Q: What does PET-OMAD-S (machine-learned potential) give for ScAlIn2 (space group P4/mmm)?
A: The mean linear thermal expansion coefficient at 300 K is 17.04 10⁻⁶/K, the mean Grüneisen parameter at 300 K is 1.811, the heat capacity at constant pressure at 300 K is 97.72 J/(mol K) and the entropy at 298.15 K is 143.40 J/(mol K).

As measured, C (Fd-3m) has a linear thermal expansion coefficient of 1 10⁻⁶/K (293 K, selected literature value), a Grüneisen parameter of 1.1 (diamond, 298 K, from expansion), a heat capacity of 6.1 J/(mol K) (298.15 K, evaluated table of thermochemical data) and a standard entropy of 2.4 J/(mol K) (298.15 K, evaluated table of thermochemical data).
Q: What does PBEsol give for C (space group Fd-3m)?
A: The mean linear thermal expansion coefficient at 300 K is 1.022 10⁻⁶/K, the mean Grüneisen parameter at 300 K is 0.744, the heat capacity at constant pressure at 300 K is 6.269 J/(mol K) and the entropy at 298.15 K is 2.385 J/(mol K).

Q: What does PET-OMAD-S (machine-learned potential) give for rock salt scandium monoantimonide (ScSb) (under 4.5 GPa)?
A: The mean linear thermal expansion coefficient at 300 K is 8.112 10⁻⁶/K, the mean Grüneisen parameter at 300 K is 1.234, the heat capacity at constant pressure at 300 K is 47.38 J/(mol K) and the entropy at 298.15 K is 67.54 J/(mol K).

In the lab, MgSe (Fm-3m) shows a heat capacity of 47.98 J/(mol K) (rock salt, 298 K) and a standard entropy of 62.76 J/(mol K) (rock salt, 298 K).
Task: estimate the PBEsol result for rock salt magnesium selenide (MgSe).
Answer: mean linear thermal expansion coefficient at 300 K 16.77 10⁻⁶/K, mean Grüneisen parameter at 300 K 1.707, heat capacity at constant pressure at 300 K 48.24 J/(mol K) and entropy at 298.15 K 66.22 J/(mol K)